| Crystal | Symmetry | System | Theory | Entropy at 298.15 K [J/(mol K)] | experimental value |
|---|---|---|---|---|---|
| ordered Ga0.5Al0.5P | P3m1 | - | DFT-PBEsol | 48.04 | - |
| KLiSe | P4/nmm | - | PET-OMAD-S (machine-learned potential) | 103.71 | - |
| Ru | - | 4.5 GPa | DFT-PBEsol | 26.88 | Ru (P63/mmc) at ambient pressure: standard entropy = 28.5 J/(mol K) (298.15 K, evaluated compilation) |
| wurtzite GaP | P6_3mc | - | DFT-PBEsol | 52.84 | GaP (F-43m): standard entropy = 12.28 cal/(mol K) (298 K) |
| CuAu-ordered GaP0.5As0.5 | P-4m2 | - | DFT-PBEsol | 59.32 | - |
| Ca2PI | R-3m | - | DFT-PBEsol | 144.36 | - |
| AlB2-type HfB2 | P6/mmm | - | DFT-PBE | 42.90 | standard entropy = 10.2 cal/(mol K) (298 K) |
| TiSiSe | P4/nmm | - | DFT-PBEsol | 71.79 | - |